DFT results

Formula & Space group & System & lab value & Functional & Remark & Result \\
\hline
Ca6EuO(PO4)4 & R-3m & - & - & r2SCAN shifted to the HSE06 gap & - & n(0) 1.65; ε_∞ 2.72; real part of the complex refractive index at 589 nm 1.66; optical birefringence (λ → ∞) 0.004; birefringence at a wavelength of 589 nm 0.004; Abbe number 71 \\
trigonal LaYCN₂O₂ & P3m1 & - & - & HSE06 & without LO-TO splitting & maximum zone-center phonon frequency (no LO-TO splitting) 2146 cm⁻¹ \\
orthorhombic manganese(II) chromate (MnCrO₄) & Cmcm & (011)-oriented surface, terminated by 4 O over Cr, from the bulk band edges & - & HSE06 & - & valence band maximum below the vacuum level 7.0 eV \\
monoclinic Na₆H₅Cl & C2/m & - & - & r2SCAN & - & V_zz(Cl) -0.24 ×10²¹ V/m²; Cl-site field-gradient asymmetry parameter 0.02; Cl quadrupolar coupling constant C_Q (absolute value) 0.480 MHz; highest pure quadrupole resonance frequency of chlorine 0.240 MHz \\
PbSb2O6-type strontium metaantimonate & - & - & band gap = 5.0 eV (powder, optical) & GW (G0W0@r2SCAN) & - & calculated electronic band gap 5.7 eV \\
RbNiRuBr6 & P312 & - & - & r2SCAN+U+rVV10 shifted to the HSE06 gap & - & refractive index for 589 nm light polarised normal to the c axis 2.19; refractive index along the c axis at 589 nm 1.99 \\
monoclinic ordered WS₁.₅Se₀.₅ & Cm & ε_biax = -1.2% in the (100) plane & - & SevenNet-0+D3(BJ) (machine-learned potential) & - & strain energy 4.308 meV atom⁻¹; mean in-plane normal stress in the tension-positive convention -3.263 GPa \\
cubic Cs₂RbBiF₆ & Fm3̄m & - & volume = 22.96 Å³/atom (diffraction) & r2SCAN & - & average volume per atom 24 A^3/atom \\
RhPd14Sn & Amm2 & - & - & r2SCAN & - & plasma frequency 3.62 eV; rms band velocity at the Fermi level 2.52 ×10⁵ m/s; ρλ 11.8 ×10⁻¹⁶ Ω m²; minimum plasma frequency 2.88 eV; max. plasma freq. 3.95 eV; ρλ product along the best axis 9.80 ×10⁻¹⁶ Ω m² \\
rhombohedral La₈Bi₄SbTe₃(011̄2) & R3̄m & terminated by La₄Bi₂Te₂ over La₄Bi₂SbTe & - & r2SCAN+rVV10 & - & work function Φ 3.0 eV \\
monoclinic CeIrH₄ & C2/c & - & - & r2SCAN & - & magnetization M 0.0 Bohr magnetons per atom \\
tetragonal NaAgC₂ & P4/mmm & - & - & HSE06 & - & calculated density 3.367 g/cm3; average nearest-neighbour interatomic distance 1.817 angstrom; cell parameter a 3.787 angstrom; cell length c 5.328 angstrom; mean bond length between the Ag site and its 2 nearest neighbours 2.045 angstrom \\
monoclinic LaPTe & P2₁/m & - & - & r2SCAN+rVV10 & - & electronic density of states at the Fermi level N(E_F) 0.26 per eV per atom \\
orthorhombic Y₂Ru₃Ge₅ & Ibam & - & - & r2SCAN & - & V_zz(Y) 3.46 ×10²¹ V/m²; Y-site field-gradient asymmetry parameter 0.27 \\
alpha-PtO2 & P-3m1 & - & - & the study of doping limits (r2SCAN+rVV10, against HSE06's band edges) & - & p-type Fermi-level pinning energy above the valence-band maximum -0.68 eV; n-type Fermi-level limit below E_C -0.34 eV \\
monoclinic YAg₂O₄ & C2/c & - & - & r2SCAN & - & band gap pressure coefficient -2.5 meV/GPa; calculated band gap volume deformation potential 0.37 eV; calculated V(∂E_g^dir/∂V) 0.41 eV; slope of ln(magnetic moment) vs. ln(volume) 0.35; bulk modulus of elasticity 149 GPa \\
Tl2U3S8 & C2/m & - & - & r2SCAN+rVV10 & - & Tl 6s projected DOS at the Fermi level (states/eV per Tl atom) 0.004; Tl 6p projected DOS at the Fermi level (states/eV per Tl atom) 0.005; U 6d projected DOS at the Fermi level (states/eV per U atom) 0.028; U 5f projected DOS at the Fermi level (states/eV per U atom) 0.29; S 3p projected DOS at the Fermi level (states/eV per S atom) 0.014 \\
cubic Y₄Ga₁₂Al & Im3̄m & - & - & r2SCAN & - & perceptual lightness L* 88; a* value 0.00; b* 3; chroma C* 3 \\
monoclinic NaCaMgAlSi₄O₁₂(111̄) & C2 & - & - & r2SCAN & - & E_surf 1.4 J/m2 \\
orthorhombic ordered BaSe₀.₅S₀.₅ & Pmmn & at 600 kelvin & - & r2SCAN+rVV10 & - & size of cubic forces relative to harmonic forces in per cent for classical thermal motion 28; percentage of the inverse lifetime of heat-carrying phonons due to four-phonon collisions 14; coherences' conductivity κ_C as a percentage of total lattice thermal conductivity 7 \\
W2MoTe2Se4 & P3m1 & - & - & r2SCAN+rVV10 & - & energy offset between the first and second valence bands 0.63 eV \\
hexagonal Ti₄AlGeC₂ & P6̄m2 & - & - & PET-OMat-S (machine-learned potential) & - & minimum optical phonon frequency ω_min at the Γ point (imaginary modes negative) 99.32 cm⁻¹ \\
monoclinic NaTlSb₄ & C2 & - & - & r2SCAN+rVV10 & - & magnetization M 0.0 Bohr magnetons per atom \\
mullite-type PbAlO(BO₃) & - & hole transport & - & HSE06 with spin–orbit coupling & - & peak thermoelectric power factor per relaxation time at 300 K 5.2 ×10¹⁰ W/(m K² s); peak thermoelectric power factor per relaxation time at 600 K 14 ×10¹⁰ W/(m K² s); peak thermoelectric power factor per relaxation time at 900 K 23 ×10¹⁰ W/(m K² s) \\